First ionization potential
- bromine (Br): 11.81 eV
- krypton (Kr): 14.00 eV
- rubidium (Rb): 4.18 eV
- strontium (Sr): 5.69 eV
- yttrium (Y): 6.22 eV
- zirconium (Zr): 6.63 eV